{"compound": "γ-TiAl", "space_group": "P4/mmm", "method": "PET-OMat-S (machine-learned potential)", "lowest Γ-point phonon frequency excluding acoustic modes (imaginary reported as negative) [1/cm]": 266.4}
{"compound": "AgCuSn", "space_group": "F-43m", "method": "PBEsol", "lowest Γ-point phonon frequency excluding acoustic modes (imaginary reported as negative) [1/cm]": 121.4, "λ": 0.351, "electronic MFP λ_e (T = 300 K) [nm]": 15.07}
{"compound": "ordered Mg0.5Zn0.5O", "space_group": "P-6m2", "system": "-2% strain applied along the [1-100] axis", "method": "PET-OMat-S (machine-learned potential)", "lowest Γ-point phonon frequency excluding acoustic modes (imaginary reported as negative) [1/cm]": 190.0}
{"compound": "SrAl2Ga2", "space_group": "P-3m1", "method": "PBE", "lowest Γ-point phonon frequency excluding acoustic modes (imaginary reported as negative) [1/cm]": 95.63}
{"compound": "Ba2SnZrO6", "space_group": "P4/mmm", "method": "SevenNet-0 (machine-learned potential)", "lowest Γ-point phonon frequency excluding acoustic modes (imaginary reported as negative) [1/cm]": 77.11}
{"compound": "InAlS3", "space_group": "P6_3/mmc", "method": "SevenNet-l3i5 (machine-learned potential)", "lowest Γ-point phonon frequency excluding acoustic modes (imaginary reported as negative) [1/cm]": -26.53}
{"compound": "Pt2Cu3", "space_group": "P-3m1", "method": "EAM (force field)", "lowest Γ-point phonon frequency excluding acoustic modes (imaginary reported as negative) [1/cm]": 68.52}
{"compound": "half-Heusler TiCoSb", "lab value": "thermal conductivity 19 W/(m K) (polycrystal, 295 K)", "method": "PET-OMAD-S (machine-learned potential)", "lowest Γ-point phonon frequency excluding acoustic modes (imaginary reported as negative) [1/cm]": 231.7, "Tr(κ_L)/3 at 300 K [W/mK]": 18.41, "mean κ_lat of the monoisotopic crystal at T = 300 K [W/mK]": 18.76}
{"compound": "cristobalite-like BPO4", "system": "ε_biax = +3% in the (100) plane", "method": "PBEsol", "lowest Γ-point phonon frequency excluding acoustic modes (imaginary reported as negative) [1/cm]": 198.8, "Tr(κ_L)/3 at 300 K [W/mK]": 38.75, "300 K lattice thermal conductivity (LTC) transverse to the c axis [W/mK]": 39.61, "c-axis lattice thermal conductivity at 300 K [W/mK]": 37.04, "mean κ_lat of the monoisotopic crystal at T = 300 K [W/mK]": 38.91}
{"compound": "VWN2", "space_group": "Imm2", "method": "r2SCAN", "lowest Γ-point phonon frequency excluding acoustic modes (imaginary reported as negative) [1/cm]": 235.7}
{"compound": "Ir2GeSi", "space_group": "Fm-3m", "method": "PBEsol", "lowest Γ-point phonon frequency excluding acoustic modes (imaginary reported as negative) [1/cm]": 61.21}
{"compound": "CrB-type NbB", "method": "PET-OMAD-S (machine-learned potential)", "lowest Γ-point phonon frequency excluding acoustic modes (imaginary reported as negative) [1/cm]": 202.0}
{"compound": "TiTaGe2", "space_group": "R-3m", "method": "r2SCAN", "lowest Γ-point phonon frequency excluding acoustic modes (imaginary reported as negative) [1/cm]": 138.0}
{"compound": "Ba2PCl", "space_group": "R-3m", "system": "uniaxial ε_[1-100] = +4.5%, ε_⊥ = 0", "method": "LDA", "lowest Γ-point phonon frequency excluding acoustic modes (imaginary reported as negative) [1/cm]": 69.63}
{"compound": "ordered Ba0.5Ca0.5HfO3", "space_group": "P4/mmm", "method": "PET-OMat-S (machine-learned potential)", "lowest Γ-point phonon frequency excluding acoustic modes (imaginary reported as negative) [1/cm]": -133.1}
{"compound": "KLiSe", "space_group": "P4/nmm", "system": "ε_biax = -0.75% in the (110) plane", "method": "PBEsol", "lowest Γ-point phonon frequency excluding acoustic modes (imaginary reported as negative) [1/cm]": 92.17, "Tr(κ_L)/3 at 300 K [W/mK]": 3.970, "300 K lattice thermal conductivity (LTC) transverse to the c axis [W/mK]": 4.760, "c-axis lattice thermal conductivity at 300 K [W/mK]": 2.393, "mean κ_lat of the monoisotopic crystal at T = 300 K [W/mK]": 4.217}